Calculations on Ti₃CO (space group No. 15) with DFT-r2SCAN yield an unscreened free-carrier plasma energy ħω_p of 2.14 eV, a smallest eigenvalue of the unscreened plasma frequency tensor of 1.82 eV, an energy of the lowest plasmon mode of 16.10 eV, a negative of the ratio of the real to the imaginary part of the permittivity at 633 nm of 0.13, an opaque-surface solar absorptance α_sol of 42 % and a T_lum (film thickness 10 nm) of 25 %.
Calculations on NH4Sc(NH3)F4 (space group C2) with r2SCAN+rVV10 yield a dNN(N–H) of 1.01 Å, a dNN(H–F) of 1.74 Å and a dNN(Sc–F) of 1.92 Å.
With r2SCAN + SOC, we obtain for TiTaFe4 (space group P-3m1) a spin magnetization μ₀M of 1.12 T.
Calculations on Pt₄Sr₃Si₂ (space group No. 12) with DFT-r2SCAN yield a real part ε1 of the complex permittivity for 633 nm light of -0.17 and an absorptive part ε2 of the complex permittivity for 633 nm light of 11.
With r2SCAN+rVV10, we obtain for the (001) W₃Cs₂O₈F₄ surface (space group No. 5) a surface ionisation energy of 6.77 eV.
Calculations on CaLa5Ga3 (space group P63/mcm) with DFT-r2SCAN yield a density of states at the Fermi level of 0.84 per eV per atom.
With DFT-r2SCAN, we obtain for Tb₂LaNa₃S₆ (space group No. 12) a dNN(Tb–S) of 2.77 Å, a dNN(La–S) of 2.87 Å and a dNN(Na–S) of 2.88 Å.
With r2SCAN+rVV10 with HSE06 band edges, we obtain for ZrC (100) deposited on K₃Sb (0001) (remark: this method failed a lab check: a barrier's change between two metals on one substrate) an electron barrier height of 0.63 eV and a hole barrier height of 0.24 eV.
With r2SCAN+rVV10 with HSE06 band edges, we obtain for the Ni (001)/Sn-terminated orthorhombic perovskite-structured CaSnO₃ (010) interface an electron barrier height of 1.43 eV.
With r2SCAN+rVV10, we obtain for Li₂CsP (space group No. 166) an E_above_hull of 0.0 meV per atom, an E_coh of 2.55 eV/atom and a mass density of 2.94 g/cm^3.
Calculations on Sc4Se5 (space group I4/mmm) with r2SCAN+rVV10 yield a mass density of 4.75 g/cm^3, an E_compound − E_competing phases of 145 meV per atom, an E_coh of 5.20 eV/atom and a total density of states (TDOS) at EF of 0.35 per eV per atom.
With DFT-r2SCAN, we obtain for NbIr3 (space group P63/mmc) an Im ε_inter at ħω = 0.5 eV of 33, an Im ε_inter at ħω = 0.75 eV of 26, an Im ε_inter at ħω = 1 eV of 26, an Im ε_inter at ħω = 1.25 eV of 20, an Im ε_inter at ħω = 1.5 eV of 26 and an Im ε_inter at ħω = 2 eV of 30.
With DFT-PBEsol, we obtain for LaGa5Pb (space group P4/nmm) a net spin moment of 0.00 μ_B/atom.
Calculations on a Ga vacancy defect in ordered Ga₀.₂₅Al₀.₇₅As (space group No. 215) with r2SCAN with HSE06 band edges yield a spectral width of the emission at T = 300 K (h⁺ capture, initial q = -2) of 0.21 eV.
Calculations on Ga₄AuPt₃Ba₂ (space group No. 115) with DFT-r2SCAN yield an Im ε_inter at ħω = 0.5 eV of 70, an Im ε_inter at ħω = 0.75 eV of 56, an Im ε_inter at ħω = 1 eV of 35, an Im ε_inter at ħω = 1.25 eV of 26, an Im ε_inter at ħω = 1.5 eV of 26 and an Im ε_inter at ħω = 2 eV of 14.
With DFT-r2SCAN, we obtain for Pd6AuIn (space group P-6m2) an absorption cross section per unit volume of a small sphere in water from 400 to 700 nm of 19 μm²/μm³ and an absorption cross section per unit volume of a small sphere in water from 700 to 1350 nm of 4.7 μm²/μm³.
With DFT-r2SCAN, we obtain for CuSrSbOSe₂ (space group No. 11) (remark: without LO-TO splitting) an ω_max(Γ) of 629 cm⁻¹.
With r2SCAN and HSE06, we obtain for Mg₂CuTeO₆ (space group No. 1) a maximum thickness-shear electromechanical coupling coefficient k² of 15.8 %, a highest e31,f under substrate clamping of 1.40 C m⁻² and an energy harvesting figure of merit in the optimum orientation of 17.6 GPa.
With DFT-PBEsol, we obtain for the (110) surface of TiNbC2 (space group P4/mmm) (6.6 Å film) a near-Fermi-level density of states (DOS, window half-width ≈ 0.2 eV) of 0.240 states/eV per atom.
With DFT-r2SCAN, we obtain for SnNi₂Ce (space group No. 51) a density of states at the Fermi level with spin-orbit coupling of 1.36 per eV per atom.
With DFT-HSE06, we obtain for LaKSiS₄ (space group No. 4) an optical dielectric constant of 4.24, a refractive index (RI) of 2.06, an optical birefringence of 0.229, a below-bandgap Fresnel reflectance of 0.120 and an electronic contribution to the polarizability of 22.0 Å³ per formula unit.
With DFT-r2SCAN, we obtain for CoNi3Rh (space group C2/c) a μ_0M_s of 1.03 T and a Fermi-level spin polarization of -67 %.
Experimentally, PrCrO3 (Pnma) has a band gap of 3.2 eV (powder, diffuse reflectance). Calculations on orthorhombic praseodymium chromite with r2SCAN+U (remark: 4f levels left out) yield a computed smallest valence-to-conduction band separation at the same k-point of 2.97 eV.
Calculations on La2Rh2Zn (space group C2/c) with DFT-r2SCAN yield a V/N of 22.0 Å³ per atom.